First-principles data

tetragonal Al3Ni12Sn (No. 123) by r2SCAN + spin-orbit coupling → spin magnetisation 0.19 T
rhombohedral Co8Hf3Pd (No. 160) by r2SCAN + spin-orbit coupling → spin magnetisation 0.76 T
monoclinic Au6InMn (No. 12) by r2SCAN + spin-orbit coupling → spin magnetisation 0.36 T
trigonal CaFeO6Te (No. 163) by r2SCAN + spin-orbit coupling → spin magnetisation 0.41 T
orthorhombic Co2GaZr2 (No. 71) by r2SCAN + spin-orbit coupling → spin magnetisation 0.23 T
MnF3 (P321) by r2SCAN + spin-orbit coupling → spin magnetisation 0.99 T
Fe2Ni6Pt (C2/m) by r2SCAN + spin-orbit coupling → spin magnetisation 1.22 T
monoclinic MnNiSe4 (No. 10) by r2SCAN + spin-orbit coupling → spin magnetisation 0.32 T
Fe2Ni3 (C2/m) by r2SCAN + spin-orbit coupling → spin magnetisation 1.68 T [observed: Fe0.4Ni0.6 (alloy, Fm-3m): saturation moment per atom = 1.5 μB (magnetisation)]